{"compound": "trigonal NaLiMoCl6", "space_group": "P-31c", "method": "r2SCAN+U", "effective density of states at the valence band edge at 300 K [cm⁻³]": 1.4e+20, "spacing between the uppermost valence band and the next one of like spin [eV]": 0.00, "energy spacing ΔE between the α- and β-spin valence-band tops [eV]": 0.75}
{"compound": "orthorhombic La2Co3RuGe4", "space_group": "C222", "system": "Al-on-Co substitution (Al_Co) (site 2 of 3), 1 in 9", "method": "DFT-r2SCAN", "substitutional energy [eV]": 0.06}
{"compound": "C12H12GdNaO12", "space_group": "C2221", "method": "r2SCAN+rVV10", "E above hull [meV per atom]": 136, "cohesive energy [eV per atom]": 5.19, "density [g/cm^3]": 2.28}
{"compound": "monoclinic Ag3SbSe2S2", "space_group": "C2", "system": "vanadium-on-Sb substitution, in the growth that favours it most", "method": "r2SCAN+rVV10 with HSE06 band edges", "energy of defect formation with the Fermi level at the gap centre [eV]": 0.39}
{"compound": "Cd2(OH)3Cl", "space_group": "Pnma", "method": "DFT-r2SCAN", "bulk elastic modulus [GPa]": 36}
{"compound": "orthorhombic TaSi2", "space_group": "Fddd", "method": "DFT-PBEsol", "bulk elastic modulus [GPa]": 185, "experiment": "TaSi2 (P6422): bulk modulus 192.5 GPa (295 K, resonant ultrasound spectroscopy)"}
{"compound": "rhombohedral PdSeF6", "space_group": "R-3", "method": "DFT-r2SCAN", "principal EFG component Vzz at the Se site [×10²¹ V/m²]": -0.48, "EFG asymmetry parameter η at the Se site": 0.56, "principal EFG component Vzz at the F site [×10²¹ V/m²]": 17.0, "EFG asymmetry parameter η at the F site": 0.24}
{"compound": "CaAs2O6", "space_group": "C2/c", "system": "(110) surface", "method": "DFT-r2SCAN", "E_vac − E_VBM [eV]": 7.38}
{"compound": "cubic ordered In0.75Al0.25P", "space_group": "P-43m", "method": "DFT-r2SCAN", "electron DOS effective mass [m₀]": 0.14, "conduction-band effective DOS at 300 K [cm⁻³]": 1.4e+18, "energy difference between the first and second conduction bands [eV]": 0.38, "hole mass [m₀]": 0.58, "DOS effective mass m*_DOS (holes) [m₀]": 2.3, "effective density of states at the valence band edge at 300 K [cm⁻³]": 8.8e+19}
{"compound": "orthorhombic Sr2Sn", "space_group": "Pnma", "system": "hole carriers", "method": "HSE06 with spin–orbit coupling", "peak τ-scaled power factor σS²/τ at 300 K [×10¹⁰ W/(m K² s)]": 4.7, "peak τ-scaled power factor σS²/τ at 600 K [×10¹⁰ W/(m K² s)]": 10, "peak τ-scaled power factor σS²/τ at 900 K [×10¹⁰ W/(m K² s)]": 13}
{"compound": "monoclinic Na2YNpTe4", "space_group": "P2/m", "method": "r2SCAN+rVV10", "E above hull [meV per atom]": 2, "cohesive energy [eV per atom]": 4.15, "density [g/cm^3]": 5.73, "formation enthalpy with spin-orbit coupling [eV per atom]": -1.401}
{"compound": "Pd2GaAl", "space_group": "P21", "method": "DFT-r2SCAN", "density of states at the Fermi energy [per eV per atom]": 0.25}
{"compound": "NaLiReBr6", "space_group": "P-31c", "method": "r2SCAN+rVV10", "spacing between the uppermost valence band and the next one of like spin [eV]": 0.00}
{"compound": "MgMnV4O12", "space_group": "C2", "method": "r2SCAN with spin–orbit coupling", "magnetic anisotropy constant K [MJ/m³]": 0.032, "magnetic anisotropy energy (MAE) [meV per magnetic atom]": 0.048, "spin-only magnetisation [T]": 0.24}
{"compound": "monoclinic ZnFeVO4", "space_group": "C2/m", "method": "DFT-HSE06", "calculated bandgap energy [eV]": 1.77}
{"compound": "triclinic Am4Zr3O12", "space_group": "P-1", "method": "DFT-r2SCAN", "net magnetization [μB/atom]": 0.00}